Compound, Space group, Case, experiment, Method, Remark, Result
Sn3PtNb12, "Pmmm, #47", -, -, r2SCAN, -, "unscreened plasma frequency 2.19 eV; √⟨v_F²⟩ 1.81 ×10⁵ m/s; figure of merit ρ_0λ 20.8 ×10⁻¹⁶ Ω m²; ħω_p,min 1.77 eV; highest plasma frequency ω_p in any direction 2.39 eV; resistivity–mean free path product along the best axis 18.1 ×10⁻¹⁶ Ω m²"
Co7Rh, "Fm-3m, #225", with the lattice vectors of RhCu7, -, r2SCAN, -, softest optical mode frequency at q = 0 (negative if unstable) 118.0 1/cm
Au2Ni7, "P-31m, #162", "Pt_{Ni} (next to 6 Au and 6 Ni), on 1 of 21 sublattice sites", -, PBEsol+DMFT, -, largest screened d-shell local moment in the paramagnetic phase 0.442 μB; largest instantaneous d-shell magnetic moment 1.040 μB
Ga5Sr3, "Cmcm, #63", -, -, r2SCAN, -, "optical dielectric constant (real part, 633 nm) 6.5; imaginary permittivity ε″ at 633 nm 26"
Mn3MgLa4O12, "P-1, #2", -, -, r2SCAN+U, has imaginary modes; without LO-TO splitting, highest Γ-point phonon frequency 663 1/cm
Cu2K3Br7, "I4/mmm, #139", -, -, r2SCAN+U+rVV10, -, 3p orbital population per K atom (occupied states) 6.0; E_F-referenced center of mass of the occupied K 3p partial DOS -12.63 eV; 3d orbital population per Cu atom (occupied states) 9.6; E_F-referenced center of mass of the occupied Cu 3d partial DOS -3.08 eV; 4p orbital population per Br atom (occupied states) 5.6; E_F-referenced center of mass of the occupied Br 4p partial DOS -2.00 eV
polar orthorhombic HfO2, "Pca2_1, #29", Al_{Hf}-F_{O}, -, HSE06, -, (+1/0) level relative to the valence band maximum 0.65 eV; donor ionization energy (+1/0) 5.43 eV; (0/−2) level relative to the valence band maximum 5.58 eV; (0/−2) level's depth below the conduction band minimum 0.51 eV
Sr3Fe2O5, Immm, transition: Néel, -, r2SCAN+U fit to orders, -, T_N^MF (total-energy mapping) 408 K; Weiss temperature θ from a fit to spin-configuration energies -415 K; spin-wave bandwidth (total-energy mapping method) 53 meV; magnon velocity from energy mapping 23.8 km s⁻¹
SiO2 (100) [P4_12_12] covered by cubic CsBr (110), -, -, -, r2SCAN+rVV10 with HSE06 band edges, -, band offset VBM(CsBr) − VBM(SiO2) 3.23 eV; band offset CBM(CsBr) − CBM(SiO2) 1.24 eV
rhombohedral FeBiO3, "R3c, #161", "Au_{Bi}, on 1 of 8 sublattice sites", -, PBEsol, -, total magnetic moment per cell 0.000 μB; maximum local spin moment 3.507 μB
Pt9Pd2Mn, "P4/mmm, #123", -, -, PBEsol, -, mean atomic volume 15 Å³/atom
MgBa2SeO6, "Fm-3m, #225", (001) plane strained biaxially by -2.4%, -, PBEsol, -, theoretical energy band gap 0.9 eV
In2CeLiCl6, "C2/m, #12", -, -, r2SCAN+U, -, total magnetic moment per atom 0.1 μ_B/atom
NbBi6O12, "R-3, #148", -, -, r2SCAN, -, bismuth 6s density of states at the Fermi energy per eV per bismuth atom 0.28; bismuth 6p density of states at the Fermi energy per eV per bismuth atom 0.11; niobium 4d density of states at the Fermi energy per eV per niobium atom 0.074; oxygen 2p density of states at the Fermi energy per eV per oxygen atom 0.58
Pd2BeS3, "I-4m2, #119", temperature: 300, -, "Boltzmann equation in PET-MAD, on a structure that the potential relaxed and DFT didn't", -, "Tr(κ_L)/3 at room temperature (BTE, ML interatomic potential) 37.14 W/(m K); lattice thermal conductivity along the most conductive direction at room temperature from the Boltzmann transport equation with a machine-learned potential 46.08 W/(m K); smallest principal value of the MLIP-based BTE lattice thermal conductivity tensor at room temperature 19.27 W/(m K); max/min LTC anisotropy at room temperature (MLIP-BTE) 2.39; average lattice thermal conductivity without isotope scattering at room temperature from the Boltzmann transport equation with a machine-learned interatomic potential 40.39 W/(m K); average phonon linewidth-to-frequency ratio at room temperature from the Boltzmann transport equation with a machine-learned interatomic potential 0.37 %"
Ag2PtHf, "I4/mmm, #139", -, -, HSE06, without LO-TO splitting, highest Γ-point phonon frequency 171 1/cm
SnAu4Ge2, "C2/m, #12", -, -, r2SCAN, -, electronic density of states at the Fermi level N(E_F) 0.34 per eV per atom
Gd4Co3Ga16, P4/mmm, -, -, r2SCAN, -, largest atom-resolved magnetic moment 7.09 μB; μ_0M_s 0.00 T; absolute value of the spin polarization at E_F 0.00 %; ferromagnetic stabilization energy relative to the lowest competing magnetic order -17 meV per magnetic atom
Ta3Mo12Co, Pm-3m, -, -, r2SCAN, -, shear modulus μ 100 GPa; Young's modulus of elasticity 265 GPa
AlCe3, "P6_3/mmc, #194", -, volume = 29.27 Å³/atom (diffraction), BLYP, -, mean atomic volume 28 Å³/atom
ordered Ga0.2Al0.8P, "Cmc2_1, #36", -, -, r2SCAN+rVV10, -, signed distance to the hull of all other phases (positive above) 7 meV per atom
AlAuZr, "P6_3/mmc, #194", -, -, r2SCAN, -, softest optical mode frequency at q = 0 (negative if unstable) -105.8 1/cm
La2ScIr3Ge4, P-4m2, -, -, r2SCAN, -, absorption cross section per unit volume of a small sphere in water from 400 to 700 nm 18 μm²/μm³; absorption cross section per unit volume of a small sphere in water from 700 to 1350 nm 7.5 μm²/μm³
In3Ni2Co, "P-3m1, #164", -, -, HSEsol, -, total magnetic moment per atom 0.3 μ_B/atom
C10H20I8S4, P-1, -, -, HSE06, -, theoretical smallest direct gap 2.84 eV; bandgap calculated with spin–orbit coupling (SOC) 2.59 eV; theoretical E_g^dir (with SOC) 2.64 eV
In8Ga5Te87 glass, -, -, -, r2SCAN+rVV10, a learned potential made the glass, specific heat capacity in the harmonic approximation at 100 K 0.170 kJ/(kg K); specific heat capacity in the harmonic approximation at 150 K 0.186 kJ/(kg K); specific heat capacity in the harmonic approximation at 200 K 0.192 kJ/(kg K); specific heat capacity in the harmonic approximation at 250 K 0.196 kJ/(kg K); specific heat capacity in the harmonic approximation at room temperature 0.197 kJ/(kg K); specific heat capacity in the harmonic approximation at 400 K 0.199 kJ/(kg K)
Ag6ZnGa, P-1, -, -, r2SCAN, -, worst-axis resistivity scaling figure of merit ρ_0 × λ 13.9 ×10⁻¹⁶ Ω m²
C15H9F5N2O, "P-1, #2", -, -, r2SCAN+rVV10 shifted to the HSE06 gap, -, "theoretical absorption onset relative to the band gap 0.08 eV; energy at which direct absorption first reaches 10 per micrometre 2.94 eV; linear absorption coefficient (direct transitions, 589 nm) 0.00 per μm; theoretical maximum power conversion efficiency of a 0.5 μm thick solar cell from direct absorption 4.8 %"
tetragonal Ba2ZnN2 (001) on top of loellingite FeAs2 (101), -, -, -, r2SCAN+rVV10, -, work of separation per unit area 1.33 J m⁻²; shortest interatomic distance across the interface 1.94 Å; interface dipole barrier -4.29 eV
V10Mg9O24, "P-1, #2", -, -, r2SCAN+U, -, 45 component of the elastic stiffness tensor in Voigt notation -0.5 GPa; 46 component of the elastic stiffness tensor in Voigt notation -0.8 GPa; 56 component of the elastic stiffness tensor in Voigt notation 13.1 GPa
RuRbKO2Cl4, "I-4m2, #119", -, -, PBEsol, -, mean atomic volume 24 Å³/atom
UPr3K3S8, "R-3m, #166", -, -, r2SCAN+rVV10, -, mean atomic volume 29 Å³/atom